Calculated properties

According to PET-OMAD-S (machine-learned potential), δ-Al<sub>3</sub>Ni<sub>2</sub> has a VRH shear modulus G of 87.56 GPa, an E<sub>Hill</sub> of 215.1 GPa, an elastic stiffness constant C<sub>11</sub> of 240.6 GPa, an elastic stiffness constant C<sub>12</sub> of 82.33 GPa, an elastic stiffness constant C<sub>13</sub> of 64.11 GPa and an elastic stiffness constant C<sub>33</sub> of 284.5 GPa. As measured, Al3Ni2 (P-3m1) has a Young's modulus of 229 GPa (nanoindentation).

At the DFT (r2SCAN) level, Rb<sub>2</sub>Au<sub>3</sub> intermetallic in R-3m shows a ΔE<sub>f</sub> of -0.28 eV per atom.

At the r2SCAN+rVV10 level, CsScSe<sub>2</sub> (cesium scandium selenide) in R-3m shows a total (electronic + ionic) dielectric constant of 13.7.

According to DFT (PBEsol), HfZr3Al2C2 in P3m1 has a frequency of the lowest Γ-point optical mode (negative values denote imaginary frequencies) of 63.25 cm⁻¹, a ρ<sub>ph</sub>(300 K) in the ab plane of 13.62 uOhm cm, a c-axis ρ<sub>e</sub>-ph at 300 K of 57.36 uOhm cm, an electron-phonon interaction constant lambda of 0.230 and an electronic mean free path ℓ at 300 K of 10.80 nm.

At the r2SCAN, for the best-conducting or the mean polarisation level, TaMoPt<sub>4</sub> intermetallic in Pmmm shows an energy of the first plasmon for the polarisation of highest conductivity or averaged over polarisations of 12.97 eV.

At the r2SCAN+rVV10 level, KCuCoSe<sub>2</sub> (potassium copper cobalt selenide) in Cccm shows a net spin moment of 0.00 μB per atom.

According to DFT (PBEsol), In2Ge2O7 in Fd-3m has a total (electronic + ionic) dielectric constant of 20.0.

At the bond-order (force field) level, zinc telluride shows a V/N of 27.4 Å^3/atom. Experiment gives it a volume of 28.08 Å³/atom (diffraction).

According to revPBE+D3(BJ), indium monotelluride in P6<sub>3</sub>/mmc has a frequency of the lowest Γ-point optical mode (negative values denote imaginary frequencies) of 20.98 cm⁻¹.

At the GW (G₀W₀@LDA) level, antifluorite rubidium selenide shows a calculated minimum direct band gap of 3.412 eV.

At the hybrid DFT (HSE06) level, LiBeSb (lithium beryllium antimonide) in F-43m shows a V/N of 16.7 Å^3/atom. Measurements on LiBeSb (P63mc) find a volume of 16.78 Å³/atom (diffraction).

At the r2SCAN+rVV10 level, LaNi<sub>4</sub>Ga intermetallic in Cmmm shows a crystallographic density D<sub>x</sub> of 8.53 g/cc, an E<sub>hull</sub> (compound itself excluded from the hull) of -32 meV/atom, a cohesive energy of 4.89 eV per atom and a DOS at the Fermi level of 0.37 per eV per atom.

At the hybrid DFT (HSE06) level, TlAgS<sub>2</sub> (thallium silver sulfide) in Pna2<sub>1</sub> shows a calculated smallest direct band-gap energy E<sub>g</sub>,dir of 0.48 eV.

At the rev-vdW-DF2 level, Cs<sub>2</sub>Ta<sub>3</sub>I<sub>6</sub>Cl<sub>3</sub> in C2/m shows a V/N of 36.5 Å^3/atom.

At the r2SCAN+rVV10 level, FeNiP4 in P21 shows a crystallographic density D<sub>x</sub> of 5.04 g/cc, an E<sub>hull</sub> (compound itself excluded from the hull) of 27 meV/atom and a cohesive energy of 4.44 eV per atom.

At the DFT (r2SCAN) level, TlAsF6 in Fm-3m shows a ΔE<sub>f</sub> of -2.29 eV per atom.

At the DFT (LDA) level, zinc-blende beryllium selenide in F-43m (uniaxial strain ∥ [111]: -0.75%) shows a calculated minimum direct band gap of 4.389 eV. Experiment gives unstrained BeSe (zincblende, F-43m) a smallest direct gap of 5.5 eV (direct gap at zone centre).

At the DFT (r2SCAN) level, barium metavanadate in C222 shows a net spin moment of 0.00 μB per atom.

According to r2SCAN+rVV10, NaMg<sub>3</sub>AlS<sub>5</sub> (sodium magnesium aluminum sulfide) in Cm has a V/N of 17.5 Å^3/atom.

At the DFT (r2SCAN) level, CsLaIrH5 in P4/nmm shows a crystallographic density D<sub>x</sub> of 5.82 g/cc and a cohesive energy of 3.50 eV per atom.

According to r2SCAN+SOC, ordered Ta<sub>0.5</sub>Nb<sub>0.5</sub>C in Pmma has a N(E) within ~0.4 eV of E<sub>F</sub> of 0.361 states/eV per atom.

At the GLLB-SC level, zinc-blende ZnS in F-43m shows an average electron effective mass of 0.20 m₀. Experimentally, it has an electron mass of 0.34 m_e (cubic).

According to rVV10, a two-dimensional crystal of SnGeBi<sub>4</sub>Te<sub>8</sub> in C2/m (2-layer) has a cleavage energy of 0.42 J m-2.

At the hybrid DFT (HSE06) level, Y<sub>2</sub>Zn<sub>3</sub>N<sub>4</sub> (yttrium zinc nitride) in P3m1 shows a calculated VBM–CBM gap of 1.99 eV.

At the DFT (r2SCAN) level, TiPt intermetallic in Pnma shows a V/N of 16.1 Å^3/atom. Experiment gives TiPt (Pm-3m) a volume of 16.26 Å³/atom (diffraction).

According to r2SCAN+U, LaBi3Fe4O12 in R3c has a maximum magnetic moment on an individual atom of 3.93 μ_B, a volume magnetization μ<sub>0M</sub> of 0.00 T and a ferromagnetic stabilization energy relative to the lowest competing magnetic order of -222 meV per magnetic atom.

According to DFT (PBE), TiTaW2 in Cmm2 has a N(E) within ~0.2 eV of E<sub>F</sub> of 1.107 states/eV per atom and a mean carrier speed at the Fermi energy of 3.689 10⁵ m/s.

According to DFT (r2SCAN), lithium borohydride in F-43m has a V/N of 13.6 Å^3/atom.

According to hybrid DFT (HSE06), RbLaO2 in R-3m has a calculated smallest direct band-gap energy E<sub>g</sub>,dir of 4.85 eV, a crystallographic density D<sub>x</sub> of 5.39 g/cc and an E<sub>hull</sub> (compound itself excluded from the hull) of -89 meV/atom.

According to DFT (PBE), Sn<sub>3</sub>WO<sub>8</sub> (tin tungsten oxide) in Immm has a ΔE<sub>f</sub> of -1.63 eV per atom.

At the r2SCAN+rVV10 level, La<sub>4</sub>C<sub>2</sub>Br<sub>5</sub> in Immm shows a surface energy of the most stable facet and termination of 0.27 J m-2 and a work function of the most stable termination of the lowest-energy surface of 2.45 eV.

At the DFT (r2SCAN) level, KAu4 in I4/mmm shows a V/N of 21.9 Å^3/atom.